Simulation summary

r2SCAN predicts that monoclinic Na3Sb3O6(AsO4)2 (space group P2_1/c, no. 14) has a linear pressure coefficient of Eg of 102 meV/GPa, a computed hydrostatic deformation potential of the gap (dE_g/dlnV) of -9.37 eV, a computed direct-gap volume deformation potential aV of -10.5 eV and a K of 92.2 GPa.

a dielectric-dependent hybrid with spin–orbit coupling predicts that a Na0.5Ag0.5SbO3/LaGaO3 heterostructure on a (001) Na0.5Ag0.5SbO3 substrate (remark: this method failed a lab check: barrier for electrons) has an Ec(LaGaO3) - Ec(Na0.5Ag0.5SbO3) of 3.587 eV.

HSE06 with spin–orbit coupling predicts that mobile electrons in tetragonal YSc(AsO4)2 (space group I-4m2, no. 119) has a thermopower S with 1e+18 carriers/cm³ at 600 K of -520 μV/K, a thermopower S with 1e+19 carriers/cm³ at 600 K of -325 μV/K, a thermopower S with 1e+20 carriers/cm³ at 600 K of -161 μV/K and a thermopower S with 1e+21 carriers/cm³ at 600 K of -82 μV/K.

r²SCAN+U gives monoclinic CuGeO3 (space group P2_1/c, no. 14) an incompressibility of 181 GPa. In experiments on CuGeO3 (Pmma), the bulk modulus is 40 GPa.

r²SCAN with spin–orbit coupling gives p-type carriers in trigonal MgCdTe2 (space group P3m1, no. 156) a thermopower S with 1e+18 carriers/cm³ at 300 K of 436 μV/K, a thermopower S with 1e+19 carriers/cm³ at 300 K of 249 μV/K, a thermopower S with 1e+20 carriers/cm³ at 300 K of 120 μV/K and a thermopower S with 1e+21 carriers/cm³ at 300 K of 33 μV/K.

SG4 predicts that zinc-blende HgTe has a mean atomic volume of 34.6 Å^3/atom. In the lab, it shows a volume of 33.50 Å³/atom (diffraction).

r2SCAN gives YMnIrSi2 (space group I-4m2) a d(log moment)/d(log volume) of 0.87 and a K of 149 GPa.

r2SCAN predicts that alpha-YC2 (+1% isotropic strain within the (001) plane) has a lattice strain Δd/d0 of the (001) planes of -0.108 %.

vdW-DF-cx predicts that MoNi2Zn (space group P4/mmm) (remark: without LO-TO splitting) has a highest-frequency Γ mode without LO–TO splitting of 285 cm-1.

r2SCAN gives monoclinic AgGa(SeO4)2 (space group C2/m, no. 12) an n-type DOS effective mass of 0.43 m₀, a NC (300 K) of 7.1e+18 cm⁻³, an energy of the next conduction band above the lowest one of 1.79 eV, a hole effective mass mp* of 6.3 m₀, a valence-band density-of-states effective mass of 13 m₀ and a valence band effective density of states Nv at 300 K of 1.2e+21 cm⁻³.

r²SCAN+rVV10 predicts that orthorhombic C2H4N6O (space group Pnn2, no. 34) has a me* of 5.90 m₀.

r²SCAN+rVV10 predicts that Hg3S2I2 (space group Imma) has a computed direct band gap with SOC of 1.72 eV.

r2SCAN predicts that the Mössbauer hyperfine parameters of 193Ir in trigonal NiIrAsO6 (space group P-31c, no. 163) has an Ir IS vs. Ir metal of -0.12 mm/s.

PBEsol gives CsKInBi (space group R3m) a ρ of 4.846 g cm⁻³, a mean nearest-neighbour (NN) spacing of 3.388 Å, a lattice parameter a of 5.275 Å, a c lattice constant of 21.15 Å and a mean distance between the potassium site and the 6 closest atoms of 3.508 Å.

PBEsol gives tetragonal Sr4BaS5 (space group I4/mmm, no. 139) (at the lattice parameters of Sr4PbS5) a lowest zone-centre optic mode frequency (negative when imaginary) of 45.34 cm-1, a direction-averaged optical dielectric constant of 5.015, a polarization-averaged long-wavelength refractive index of 2.240 and a birefringence n∥ − n⊥ relative to the optic axis of -0.004.

r2SCAN gives tetragonal Ac2Hf2O5S2 (space group I4/mmm, no. 139) (temperature: 300) a c-axis lattice thermal conductivity at 300 K from the Boltzmann transport equation with r2SCAN of 5.69 W/m·K.

r2SCAN gives Y2Sc2Si2C (space group I4/mmm) a Vzz(Si) of -0.97 ×10²¹ V/m², a (Vxx − Vyy)/Vzz at the Si site of 0.00, a Vzz(C) of 0.99 ×10²¹ V/m² and a (Vxx − Vyy)/Vzz at the C site of 0.00.

r²SCAN with HSE06 band edges predicts that Ni on Zr's site in Ba6SrZr(BO3)6 (space group R-3) (remark: further charges may be stable) has a (0/-) level relative to the valence band maximum of 1.69 eV, a (0/-) level's depth below the conduction band minimum of 4.19 eV, a (-/2-) level relative to the valence band maximum of 2.05 eV, a (-/2-) level's depth below the conduction band minimum of 3.83 eV, a (2-/3-) level relative to the valence band maximum of 5.30 eV and a (2-/3-) level's depth below the conduction band minimum of 0.58 eV.

r²SCAN+rVV10 gives orthorhombic Sr2HgBi2 (space group Cmc2_1, no. 36) a Hg 5d orbital occupancy per atom of 9.9, a Hg 5d-band center vs. EF (occupied states) of -7.53 eV, a Bi 6s orbital occupancy per atom of 1.8, a Bi 6s-band center vs. EF (occupied states) of -10.84 eV, a Bi 6p orbital occupancy per atom of 4.6 and a Bi 6p-band center vs. EF (occupied states) of -1.87 eV.

r²SCAN+rVV10 predicts that monoclinic Sn3Se4 (space group C2/m, no. 12) has an incompressibility of 46 GPa.

r2SCAN predicts that hexagonal Zr5SiSb3 (space group P6_3/mcm, no. 193) has a formation energy from the elements of -0.90 eV/atom.

r2SCAN predicts that tetragonal Y5Ni2Ga (space group I4/mcm, no. 140) (remark: metallic, and in good metals electrons carry most of the heat) has a B/G ratio of 3.48, a compressional wave velocity of 3.94 km s⁻¹, a S-wave velocity VS of 1.80 km s⁻¹, an average acoustic velocity of 2.03 km s⁻¹, a Debye temperature TD of 210 K and a minimal lattice thermal conductivity (k_min) of 0.51 W/m·K.

HSE06+D3 predicts that Be4Si2O7(OH)2 (space group Cmc21) has a G_iso of 81.4 GPa, an orientation-averaged Young's modulus of 179 GPa, an isotropic Poisson's ratio of 0.102, a c11 of 225 GPa, a c12 of 5.4 GPa and a c13 of 22.7 GPa.

r²SCAN+rVV10 gives rhombohedral LiNbBr6 (space group R-3, no. 148) an absolute value of the nuclear quadrupole coupling constant of niobium of 2.02 MHz, a highest Nb NQR frequency of 0.336 MHz, a Vzz(Br) of 19.0 ×10²¹ V/m², a (Vxx − Vyy)/Vzz at the Br site of 0.07, an absolute value of the nuclear quadrupole coupling constant of bromine of 142 MHz and a highest Br NQR frequency of 71.0 MHz.